Reported measurements

## Zn3InGaO6 (R-3m)
Measured results
electron mass: 0.2 m_e

## InAs (F-43m, zinc blende)
Measured results
electron mass: 0.03 m_e